Computed values

At the DFT (r2SCAN) level, Ti4CuGe3 (space group I4/mcm) shows a site moments (Ti) of 0.35 μB.

At the DFT (r2SCAN) level, MnFe5Co6 (space group Immm) shows an energy of formation of -0.23 eV/atom.

At the r2SCAN+rVV10 with HSE06 band edges level, the F-43m ZnTe(110)/Imma SiB3(010) interface shows a valence offset (film less substrate) of 1.21 eV and a conduction offset (film less substrate) of 1.05 eV.

At the DFT (r2SCAN) level, Y2CoSe (space group Cmcm) shows a states at the Fermi level per eV per atom of its element (Y 4d) of 0.51, a states at the Fermi level per eV per atom of its element (Co 3d) of 0.33 and a states at the Fermi level per eV per atom of its element (Se 4p) of 0.052.

According to DFT (r2SCAN), SrPtOsO6 (space group P312) has a net moment of 0.22 μB/atom.

According to r2SCAN with HSE06 band edges, magnesium substituting for copper (Mg_{Cu}) in LiCuO (space group I4/mmm) has a zero phonon line (hole capture at charge 0) of 1.83 eV, a relaxation energy (hole capture at charge 0) of 0.21 eV, a mean phonon energy (hole capture at charge 0) of 60 meV, a lower bound on the Huang Rhys factor (hole capture at charge 0) of 3.4, a classical barrier to nonradiative capture (hole capture at charge 0) of 3.22 eV and an emission peak if radiative (hole capture at charge 0) of 1.63 eV.

At the DFT (r2SCAN) level, In2AlGaS4 (space group Cm) (under biaxial strain of +1% in the (010) plane) shows a lowest optical phonon at the zone centre (negative if imaginary) of 35.86 cm⁻¹, a mean electronic relative permittivity of 7.465 and a long-wavelength refractive index (mean over directions) of 2.732.

At the r2SCAN+U level, Ni2Co3Te3O16 (space group Cm) shows a magnetisation of 0.21 T.

At the r2SCAN+rVV10 level, RbGaS2 (space group C2/c) (evaluated at temperature T = 300 K) shows a cubic forces at classical thermal displacements percent of harmonic of 19, a four phonon percent of heat carrying phonons scattering of 13 and a tunnelling percent of conductivity of 18.

According to r2SCAN with HSE06 band edges, fluorine substituting for oxygen (F_{O}) in CsLiSO4 (space group Pnma) (growth environment most conducive to this defect, lattice site 4c (0.04, 0.25, 0.58)) (remark: The perfect crystal gains by a distortion that a defect or a carrier set off in another calculation, so it is probably unstable at 0 K, and these numbers are for the undistorted form) has a formation energy with Fermi level at valence band top (charge +1) of -1.67 eV, a formation energy with Fermi level at valence band top (charge 0) of 1.49 eV and a formation energy with Fermi level at valence band top (charge -1) of 5.23 eV.

At the DFT (r2SCAN) level, Ag3(O2)F2 (space group C2/m) shows a states at the Fermi level of 0.19 per eV per atom.

According to DFT (r2SCAN), Mg2MnTi2S6 (space group C2/m) has an energy of formation of -1.48 eV/atom.

At the DFT (r2SCAN) level, CaYPdAu (space group F-43m) shows an energy of formation of -0.82 eV/atom.

At the DFT (r2SCAN) level, La3YBiSb3 (space group Amm2) shows a mean distance from Bi to its 6 nearest neighbours of 3.270 Å.

At the r2SCAN+rVV10 level, CsRbPaBr6 (space group P-31c) shows a field gradient Vzz (Cs) of 3.46 ×10²¹ V/m², a field gradient's asymmetry (Cs) of 0.00, a quadrupole coupling size (Cs) of 0.287 MHz, a highest NQR line (Cs) of 0.061 MHz, a field gradient Vzz (Rb) of 3.43 ×10²¹ V/m² and a field gradient's asymmetry (Rb) of 0.00.

At the HISS level, Ti7Sn (space group I4/mmm) (constrained to the V7Sn lattice) shows a density of states within about 0.2 eV of the Fermi level of 0.601 states/eV per atom.

According to MGGAC, InGa2AlN2As2 (space group Pm) has a calculated band gap of 0.00 eV.

At the DFT (r2SCAN) level, Sr4Pd5As5 (space group Cmcm) shows a states at the Fermi level of 0.35 per eV per atom.

At the DFT (r2SCAN) level, Sc9Sn3C2 (space group P-3m1) shows a states at the Fermi level per eV per atom of its element (Sc 3d) of 0.94, a states at the Fermi level per eV per atom of its element (Sn 5s) of 0.004, a states at the Fermi level per eV per atom of its element (Sn 5p) of 0.088 and a states at the Fermi level per eV per atom of its element (C 2p) of 0.080.

According to DFT (r2SCAN), Cr2AlC (space group R3m) has a unscreened plasma energy of free electrons of 2.85 eV, a lowest plasmon of 14.41 eV, a sunlight absorbed by an opaque piece of 49 %, a daylight through a 10 nm film of 25 % and a mean interband ε2 from 800 to 2500 nm of 24.

According to hybrid DFT (HSE06), Cu2CdGeTe2S2 (space group C2) has a net moment of 0.00 μB/atom.

At the DFT (r2SCAN) level, Cd4S3Te (space group C2/m) shows a density of states within about 0.2 eV of the Fermi level of 0.086 states/eV per atom.

Measurements on C5H6N2O5 (P-1) find a volume of 9.51 Å³/atom (298 K, diffraction). According to r2SCAN+D3(BJ), C5H6N2O5 (space group P-1) (remark: doubtful: the cell isn't fully relaxed) has a volume of 9.0 Å³/atom.

According to Boltzmann equation in r2SCAN+U, Ni2TiO4 (space group Fd-3m) (temperature: 300) has a mean width of the phonons, as a share of their frequency, at 300 K by the Boltzmann equation in r2SCAN+U of 1.26 % and a share of the lattice thermal conductivity that is tunnelling between modes at 300 K by the Boltzmann equation in r2SCAN+U of 2.32 %.